Computed values

DFT-r2SCAN run on CrMn2GeN (P-4m2, No. 115) finished: energy above hull = 80 meV/atom, cohesive energy = 4.10 eV/atom, states at Fermi level = 0.32 per eV per atom, unenhanced Sommerfeld coefficient = 3.75 mJ/(mol K²), density = 6.46 g/cm³
DFT-r2SCAN run on Er2FeSi2 (C2/m) finished: energy above hull = 2 meV/atom, states at Fermi level = 0.36 per eV per atom, unenhanced Sommerfeld coefficient = 4.25 mJ/(mol K²), density = 7.93 g/cm³, net moment without 4f moments = 0.00 μB per formula unit
DFT-r2SCAN run on La3PdAu2 (Cmmm, No. 65) finished: energy above hull = 77 meV/atom, cohesive energy = 4.59 eV/atom, states at Fermi level = 0.81 per eV per atom, unenhanced Sommerfeld coefficient = 11.46 mJ/(mol K²), density = 9.70 g/cm³, formation energy with spin-orbit coupling = -0.816 eV/atom
DFT-r2SCAN run on YAgGa3 (I4mm, No. 107) finished: energy above hull = 42 meV/atom, cohesive energy = 3.54 eV/atom, states at Fermi level = 0.15 per eV per atom, unenhanced Sommerfeld coefficient = 1.80 mJ/(mol K²), density = 7.03 g/cm³
DFT-r2SCAN run on sodium orthothioborate (Na3BS3) (C2/c, No. 15) finished: vibrational entropy (50 K) = 25.9 J/(mol K), vibrational entropy (100 K) = 74.2 J/(mol K), vibrational entropy (200 K) = 154.7 J/(mol K), vibrational entropy (298 K) = 211.4 J/(mol K), vibrational entropy (600 K) = 323.4 J/(mol K), vibrational entropy (1000 K) = 409.5 J/(mol K)
DFT-r2SCAN run on Ti10AlSb5 (I422, No. 97) finished: energy above hull = 0.0 meV/atom, cohesive energy = 4.52 eV/atom, states at Fermi level = 0.90 per eV per atom, unenhanced Sommerfeld coefficient = 33.9 mJ/(mol K²), density = 6.37 g/cm³, formation energy with spin-orbit coupling = -0.575 eV/atom
DFT-PBEsol run on InP (Cmc21) finished: mean linear thermal expansion coefficient at 300 K = 3.743 10⁻⁶/K, mean Grüneisen parameter at 300 K = 0.506, heat capacity at constant pressure at 300 K = 45.28 J/(mol K), entropy at 298.15 K = 65.08 J/(mol K) [measured: InP (F-43m): linear thermal expansion coefficient 4.75 10⁻⁶/K (288 to 923 K), Grüneisen parameter 0.6 (high-temperature value, thermal expansion), standard entropy 59.8 J/(mol K) (298.15 K, evaluated compilation); InP (zincblende, F-43m): heat capacity 45.2 J/(mol K) (300 K, labelled c_v)]
r²SCAN+U run on FeTiF6 (P-1, No. 2) finished: vibrational entropy (50 K) = 17.6 J/(mol K), vibrational entropy (100 K) = 57.6 J/(mol K), vibrational entropy (200 K) = 135.2 J/(mol K), vibrational entropy (298 K) = 196.0 J/(mol K), vibrational entropy (600 K) = 321.6 J/(mol K), vibrational entropy (1000 K) = 420.0 J/(mol K)
DFT-r2SCAN run on MgIr5Zn6 (Immm, No. 71) finished: energy above hull = 49 meV/atom, cohesive energy = 4.11 eV/atom, states at Fermi level = 0.28 per eV per atom, unenhanced Sommerfeld coefficient = 7.9 mJ/(mol K²), density = 13.82 g/cm³, formation energy with spin-orbit coupling = -0.238 eV/atom
DFT-r2SCAN run on Fe5Ir (Cmmm) finished: energy above hull = 2 meV/atom, cohesive energy = 5.19 eV/atom, states at Fermi level = 0.47 per eV per atom, unenhanced Sommerfeld coefficient = 6.72 mJ/(mol K²), density = 10.55 g/cm³, formation energy with spin-orbit coupling = -0.120 eV/atom
DFT-r2SCAN run on RuZnSn (I4/mmm, No. 139) finished: energy above hull = 61 meV/atom, cohesive energy = 3.79 eV/atom, states at Fermi level = 0.56 per eV per atom, unenhanced Sommerfeld coefficient = 3.99 mJ/(mol K²), density = 9.48 g/cm³, formation energy with spin-orbit coupling = -0.108 eV/atom
PBEsol+DMFT run on Co4PdPt3 (Cm, No. 8), +1.5% shear deformation between [100] and [010] finished: electronic heat capacity coefficient γ = 151.04 mJ/(mol K²)
PBEsol+DMFT run on (110) WCr3 surface (Fm-3m, No. 225), slab thickness = 4.1 Å finished: electronic heat capacity coefficient γ = 18.828 mJ/(mol K²)
DFT-r2SCAN run on Ca2AgRuO6 (R3, No. 146) finished: isochoric heat capacity (50 K) = 32 J/(mol K), isochoric heat capacity (100 K) = 87 J/(mol K), isochoric heat capacity (200 K) = 166 J/(mol K), isochoric heat capacity (298 K) = 202 J/(mol K), isochoric heat capacity (600 K) = 236 J/(mol K), isochoric heat capacity (1000 K) = 244 J/(mol K)
PBEsol+DMFT run on CuC2N2Se2 (P-1, No. 2) finished: electronic heat capacity coefficient γ = 12.215 mJ/(mol K²)
PBEsol+DMFT at 600 K with a fixed double counting, paramagnetic run on AgMo6S8 (R-3, No. 148), double counting: fixed, kelvin: 600 finished: paramagnet's gap by DMFT = 0.0 eV, mass enhancement by DMFT = 1.11, electronic heat capacity coefficient γ by DMFT, per formula unit = 21.3 mJ/(mol K²), paramagnet's largest lasting local moment along one axis by DMFT = 0.10 μB, largest instantaneous local moment along one axis by DMFT = 1.73 μB [measured: AgMo6S8 (Chevrel phase, R-3): Sommerfeld coefficient 41 mJ/(mol K²) (single crystal, normal state at 60 kOe, extrapolated to 0 K, thermal relaxation calorimetry); AgMo6S8 (Chevrel, R-3): band gap 0 eV (a metal, no gap)]
DFT-r2SCAN run on Ba2Ni3CuSi2 (P3m1, No. 156) finished: energy above hull = 34 meV/atom, cohesive energy = 4.31 eV/atom, states at Fermi level = 0.61 per eV per atom, unenhanced Sommerfeld coefficient = 11.44 mJ/(mol K²), density = 5.90 g/cm³
PBEsol+DMFT run on (111) NbMo surface (Fd-3m, No. 227), slab thickness = 11.1 Å finished: electronic heat capacity coefficient γ = 3.580 mJ/(mol K²)
DFT-r2SCAN run on lanthanum indate (LaInO3) (P2_1/m, No. 11) finished: isochoric heat capacity (50 K) = 21.0 J/(mol K), isochoric heat capacity (100 K) = 51.5 J/(mol K), isochoric heat capacity (200 K) = 87.5 J/(mol K), isochoric heat capacity (298 K) = 103.5 J/(mol K), isochoric heat capacity (600 K) = 118.5 J/(mol K), isochoric heat capacity (1000 K) = 122.5 J/(mol K)
PBEsol+DMFT run on Mg2HfZrRh2Ga2 (P-4m2), P-4m2 order with 100% unlike pairs finished: electronic heat capacity coefficient γ = 11.160 mJ/(mol K²)
PBEsol+DMFT run on TiCo7 (Fm-3m, No. 225), -2.25% (001) biaxial strain finished: electronic heat capacity coefficient γ = 45.488 mJ/(mol K²)
DFT-r2SCAN run on CaSnIrO6 (P-31c, No. 163) finished: vibrational entropy (50 K) = 13.5 J/(mol K), vibrational entropy (100 K) = 44.1 J/(mol K), vibrational entropy (200 K) = 112.5 J/(mol K), vibrational entropy (298 K) = 173.7 J/(mol K), vibrational entropy (600 K) = 306.9 J/(mol K), vibrational entropy (1000 K) = 415.8 J/(mol K)
DFT-r2SCAN run on Na2CaLaF8 (Pmmm) finished: energy above hull = 69 meV/atom, cohesive energy = 4.75 eV/atom, states at Fermi level = 0.33 per eV per atom, unenhanced Sommerfeld coefficient = 9.4 mJ/(mol K²), density = 3.69 g/cm³
PBEsol+DMFT run on Ta5Nb2 (I4/mmm, No. 139) finished: electronic heat capacity coefficient γ = 24.220 mJ/(mol K²)
PBEsol+DMFT run on SrNi4P2 (P4_2/mnm, No. 136) finished: electronic heat capacity coefficient γ = 20.657 mJ/(mol K²)
DFT-r2SCAN run on Sc3Zr2NbN6 (C2/m) finished: energy above hull = 60 meV/atom, cohesive energy = 6.85 eV/atom, states at Fermi level = 0.31 per eV per atom, unenhanced Sommerfeld coefficient = 8.8 mJ/(mol K²), density = 5.98 g/cm³
DFT-r2SCAN run on AlB (R-3m) finished: lowest optical phonon at the zone centre (negative if imaginary) = 180.0 cm⁻¹, mean linear thermal expansion coefficient at 300 K = 11.24 10⁻⁶/K, thermal expansion coefficient across the c axis at 300 K = 7.933 10⁻⁶/K, thermal expansion coefficient along the c axis at 300 K = 17.85 10⁻⁶/K, mean Grüneisen parameter at 300 K = 1.759, heat capacity at constant pressure at 300 K = 36.34 J/(mol K)
DFT-r2SCAN run on Sr5(O2)(PO4)3 (P6_3/m, No. 176) finished: energy above hull = 0.0 meV/atom, cohesive energy = 5.64 eV/atom, states at Fermi level = 0.07 per eV per atom, unenhanced Sommerfeld coefficient = 3.3 mJ/(mol K²), density = 4.16 g/cm³
DFT-r2SCAN run on Nb2WMo2 (Cmcm, No. 63) finished: energy above hull = 23 meV/atom, cohesive energy = 6.51 eV/atom, states at Fermi level = 0.52 per eV per atom, unenhanced Sommerfeld coefficient = 6.05 mJ/(mol K²), density = 11.28 g/cm³, formation energy with spin-orbit coupling = -0.090 eV/atom
DFT-r2SCAN run on Mg6Pd (Cmcm, No. 63) finished: energy above hull = 6 meV/atom, cohesive energy = 2.29 eV/atom, states at Fermi level = 0.35 per eV per atom, unenhanced Sommerfeld coefficient = 5.81 mJ/(mol K²), density = 2.89 g/cm³
PBEsol+DMFT run on VWS2Se2 (P-3m1, No. 164) finished: electronic heat capacity coefficient γ = 13.308 mJ/(mol K²)
DFT-r2SCAN run on Co74Zr8P18 metallic glass (at.%) (remark: a learned potential made the glass) finished: vibrational entropy at 300 K = 3.48 k_B per atom, zero-point energy = 39.1 meV/atom